Within r2SCAN+rVV10, ordered LaBr$_{0.5}$Cl$_{2.5}$ (Pm) is found to have a m$_{e}$* of 39.00 m0. VY deposited on a-HfO$_{2}$ was studied in r2SCAN with HSE06 band edges (remark: a learned potential made the glass; doubtful), where its E$_{F}$ − E$_{v}$ at the interface equals 4.51 eV. Cs$_{2}$Li$_{2}$P$_{2}$S$_{6}$ (C2/m) was studied in r2SCAN+rVV10, where its shortest P–S bond length equals 2.03 Å, its shortest Li–S bond length equals 2.43 Å and its shortest Cs–S bond length equals 3.52 Å. Within HSE06+D3(BJ), phenanthrene (C$_{14}$H$_{10}$) (remark: without LO-TO splitting) is found to have a top zone-centre optical mode of 3241 cm⁻¹. Experimentally, C14H10 (P21) has a highest zone-centre phonon of 3088 cm⁻¹ (295 K, Raman scattering).